Simulation summary

Experiment gives Li2O (Fm-3m) a band gap of 8.0 eV. Li2O (Fm-3m) was studied in HSE06@PBE, where its calculated band gap equals 6.67 eV.
Within DFT (PBEsol), tetragonal CGe$_2$Si (P-4m2, #115) (+3% biaxial strain parallel to (001)) is found to have a calculated band gap of 0.00 eV.
In experiments on Mo3Si (Pm-3n), the band gap is 0 eV (a metal, no gap). Cr3Si-type Mo$_3$Si was studied in WC, where its calculated band gap equals 0.00 eV.
a (001)-oriented orthorhombic perovskite AlO$_3$Sc surface (5.0 Å thin film) was studied in r2SCAN meta-GGA, where its calculated band gap equals 3.70 eV.
Measurements on Si0.5Ge0.5 (alloy, amorphous) find an optical gap of 1.43 eV (film, hydrogenated a-Si,Ge:H, about 50 at.% Ge, magnetron sputtered, Tauc plot). zinc blende GeSi (-0.75% biaxial strain parallel to (001)) was studied in HSE06 hybrid DFT, where its calculated band gap equals 1.06 eV.
cubic H$_6$MgNaPt (F-43m, #216) was studied in r2SCAN meta-GGA, where its calculated band gap equals 0.00 eV.
Within HSE06 hybrid DFT, tetragonal O$_4$S$_5$ (I-4, #82) is found to have a calculated band gap of 1.87 eV.
cubic H$_3$MgRb was studied in HSE06 hybrid DFT, where its calculated band gap equals 3.24 eV.